Simulation summary

Formula	Space group	Case	Theory	Result	experimental value
AsF5	P63/mmc	-	r²SCAN+D4	mean atomic volume 14 Å³/atom	volume 15.42 Å³/atom (diffraction)
Th<sub>3</sub>RhIr<sub>2</sub>P<sub>3</sub>	I4<sub>1</sub>md, tetragonal	-	r²SCAN	calculated density 11.78 g cm⁻³; signed distance to the hull of all other phases (positive above) 1 meV per atom; energy of cohesion 6.71 eV atom⁻¹; D(E<sub>F</sub>) 0.53 per eV per atom	-
TiC on 2.8 nm HfO2 and 0.4 nm SiO2, cap plane with 3 Ta, oxygen plane with 3 vacant, contact plane with 4 vacant	-	-	Tsu-Esaki tunnelling with the PBEsol/HSE06 barrier and PBEsol band mass	decimal logarithm of the gate-oxide leakage current density -7.83 A/cm²	-
γ-TiAl	P4/mmm	at 5 GPa	GGA-PBEsol	volume change -3.767 %	-
SrSn<sub>3</sub>Te<sub>4</sub>	Pm-3m, cubic	-	LDA	Debye characteristic temperature from elastic data 210.4 K	-
PdSb2	Pa-3	-	PET-OMAD-S (machine-learned potential)	mean atomic volume 23 Å³/atom	volume 22.45 Å³/atom (diffraction)
Tl<sub>2</sub>Fe<sub>2</sub>O<sub>5</sub>	P4/mmm, tetragonal	-	r²SCAN+U	calculated density 8.65 g cm⁻³; signed distance to the hull of all other phases (positive above) 87 meV per atom	-
GaBPSb	P3m1, trigonal	+4.5% equibiaxial strain in (0001)	PBE0@PBE	computed E<sub>g</sub> (direct) 1.416 eV	-
CrSCl	Pnma, orthorhombic	-	GGA-PBE	maximum on-site magnetic moment 2.70 Bohr magnetons; μ_0M_s 0.00 T; lowest energy among non-FM spin configurations, referenced to FM -4 meV per magnetic atom	-
YZnTl	P6<sub>3</sub>mc, hexagonal	-	GGA-PBE	net spin moment 0.0 Bohr magnetons per atom	-
KCaBi	P-62m, hexagonal	-	r²SCAN+rVV10	E<sub>f</sub> -0.8 eV atom⁻¹	-
LiRaF<sub>3</sub>	Pm-3m, cubic	-	HSE	mean atomic volume 14 Å³/atom	-